tetragonal ScAgGa2 in P4/mmm / DFT (r2SCAN) / lowest zone-center optical phonon frequency (negative if imaginary) 102.2 1/cm
BaPt2S3 in P41212, at 300 K / DFT (r2SCAN) / lattice thermal conductivity 1.5 W/(m K) / κ_lat without phonon-isotope scattering 1.5 W/(m K) / lattice thermal conductivity at a grain size of 100 nm 1.2 W/(m K) / lattice contribution to the thermal diffusivity 0.94 mm²/s / volumetric heat capacity at constant volume 1.56 MJ/(m³ K) / heat-capacity-weighted mean anharmonic linewidth relative to frequency (%) 3.0
trigonal ordered MoTe1.5Se0.5 in P3m1 / rev-vdW-DF2 / density 7.52 g/cm³ / E_hull (compound itself excluded from the hull) 19 meV atom⁻¹
monoclinic La2Ag2Ga3 in C2/m / DFT (r2SCAN) / real part of the relative permittivity at 633 nm -1.3 / imaginary part of the dielectric function at 633 nm 23
TbCu4Ag in F-43m, (111) surface, slab: large / DFT (r2SCAN) / adsorption energy E_ads of H at the r2SCAN level -0.59 eV / adsorption energy E_ads of S at the r2SCAN level -2.90 eV / hydrogen adsorption energy minus sulfur adsorption energy with the r2SCAN meta-GGA functional 2.31 eV
orthorhombic Mg2InSn3 in Cmmm / DFT (r2SCAN) / average Mg Bader charge 1.47 e / average In Bader charge -0.11 e / average Sn Bader charge -0.94 e
orthorhombic titanium diselenide in Pbcn, -0.8% (001) biaxial strain / GFN1-xTB (tight binding) (remark: doubtful: it relaxed to a cell whose proportions differ from the given one's by over 8%) / computed band gap E_g 0.00 eV [expt.: unstrained TiSe2 (1T, normal state (1x1x1), P-3m1): band gap 0.08 eV (300 K, ARPES)]
MgCo2Sn4 in R-3m / DFT (r2SCAN) / Co 3d partial density of states at the Fermi level per eV per Co atom 0.86 / Sn 5s partial density of states at the Fermi level per eV per Sn atom 0.034 / Sn 5p partial density of states at the Fermi level per eV per Sn atom 0.34
hexagonal ZrV2 in P6_3/mmc / DFT (r2SCAN) / average Zr Bader charge 1.00 e / average V Bader charge -0.50 e
Ti2AlN (0001) grown on B6O (10-11) / r²SCAN+rVV10 / shortest distance across the interface 2.28 angstrom / interface dipole barrier 0.70 eV
orthorhombic GeB4O7 in Pmn2_1, 600 K / DFT (r2SCAN) / cubic anharmonic force as a percentage of the harmonic force at classical thermal displacements 14 / Γ_4ph as a percentage of Γ_total for heat-carrying phonons 7 / Wigner coherence term as a percentage of total κ_L 14
tetragonal Sc2CuGa2 in P4/mbm / DFT (r2SCAN) / plasma frequency 3.51 eV / rms band velocity at the Fermi level 3.85 ×10⁵ m/s / ρ·λ 16.3 ×10⁻¹⁶ Ω m² / ω_p,min 3.37 eV / ω_p,max 3.79 eV / best-axis ρλ 13.2 ×10⁻¹⁶ Ω m²